First-principles data

Q: What does r2SCAN+U give for SrLaMnTaO6 (space group Pc)?
A: The ΔE_hull is 0.0 meV per atom, the theoretical density is 6.99 g cm⁻³ and the DFT+SOC formation energy is -3.269 eV atom⁻¹.

Task: estimate the r2SCAN+rVV10 result for Rb2Pt(OH)6 (space group P-3, No. 147).
Answer: modulus of the oxygen nuclear quadrupole coupling e²Qq/h 8.07 MHz, frequency of the uppermost O NQR line 2.25 MHz, principal component of the electric field gradient at the hydrogen site 3.63 ×10²¹ V/m², quadrupole asymmetry parameter for hydrogen 0.10, modulus of the hydrogen nuclear quadrupole coupling e²Qq/h 0.251 MHz and frequency of the uppermost H NQR line 0.195 MHz

Q: What does r2SCAN+U give for CrSnF4 (space group I41md, No. 109)?
A: The Cr local moment is 3.16 Bohr magnetons.

Q: What does DFT (r2SCAN) give for SrMgAgGa2 (space group Imm2, No. 44)?
A: The principal component of the electric field gradient at the strontium site is 3.51 ×10²¹ V/m², the quadrupole asymmetry parameter for strontium is 0.12, the modulus of the strontium nuclear quadrupole coupling e²Qq/h is 25.9 MHz, the frequency of the uppermost Sr NQR line is 4.31 MHz, the principal component of the electric field gradient at the magnesium site is 0.53 ×10²¹ V/m² and the quadrupole asymmetry parameter for magnesium is 0.49.

Task: estimate the r2SCAN+U result for Cu2Mg3(AsO4)3 (space group C2/c, No. 15).
Answer: average Bader volume of Cu 14.5 Å³, average Bader volume of Mg 4.7 Å³, average Bader volume of As 7.3 Å³ and average Bader volume of O 14.3 Å³

Task: estimate the DFT (r2SCAN) result for CdHg4Zn3Te8 (space group P3m1) (remark: doubtful: the gap is so narrow that the bands may be inverted).
Answer: electron effective mass m* 0.03 m_0

Q: What does PBEsol+DMFT give for Sr2MnZnO2S2 (space group Cm, No. 8)?
A: The maximum long-time d-shell magnetic moment in the paramagnetic phase is 4.767 Bohr magnetons and the largest instantaneous d-electron local moment is 4.792 Bohr magnetons.

Q: What does r2SCAN+rVV10 with HSE06 band edges give for ThO2(110) [Fm-3m] on GaAs(110) [F-43m]?
A: The valence band offset (film relative to the substrate) is -3.48 eV and the conduction band offset (film relative to the substrate) is 1.24 eV.

Task: estimate the DFT (r2SCAN) result for MnBe8Si7As12P4 (space group P1, No. 1) (remark: the magnetic order is undecided).
Answer: max. atomic moment 3.48 Bohr magnetons, volume magnetization μ_0M 0.06 T, spin polarization ratio at the Fermi energy (absolute value) 100 % and ferromagnetic stabilization energy relative to the lowest competing magnetic order -2 meV per magnetic atom

Q: What does r2SCAN+U give for CeH2CP2O6 (space group C2/m, No. 12)?
A: The average Bader charge of Ce is 2.57 e, the average Bader charge of H is 0.12 e, the average Bader charge of C is -1.39 e, the average Bader charge of P is 3.67 e and the average Bader charge of O is -1.46 e.

Task: estimate the r2SCAN+U result for Ba2NiIr3O12 (space group C2/m, No. 12).
Answer: nearest-neighbour Ni–O distance 1.85 Å, nearest-neighbour Ir–O distance 1.87 Å and nearest-neighbour Ba–O distance 2.80 Å

Task: estimate the HSE06+D3 result for GeSiSe3 (space group C2/m, No. 12).
Answer: magnetization M 0.00 μB/atom

Task: estimate the DFT (r2SCAN) result for HgVTe2 (space group P63/mmc, No. 194).
Answer: theoretical density 7.39 g cm⁻³, formation energy ΔE_cp relative to the most competing phases 128 meV per atom and E_coh 2.71 eV atom⁻¹

In the lab, SnSe (Pnma) shows a bulk modulus of 31.1 GPa (alpha-SnSe, GeS type, orthorhombic Pnma, synchrotron powder XRD in DAC).
Q: What does vdW-DF2, Reuss's bound, as under hydrostatic pressure give for orthorhombic tin selenide (space group Pnma, No. 62)?
A: The K_0 is 16 GPa.

Q: What does r2SCAN+rVV10 give for SrScRh3Sn2 (space group P4/nmm, No. 129)?
A: The magnetization M is 0.00 μB/atom.

Task: estimate the revTPSS result for Mo3Al5 (space group Cmmm, No. 65).
Answer: DOS near E_F (about ±0.2 eV) 0.663 states/eV per atom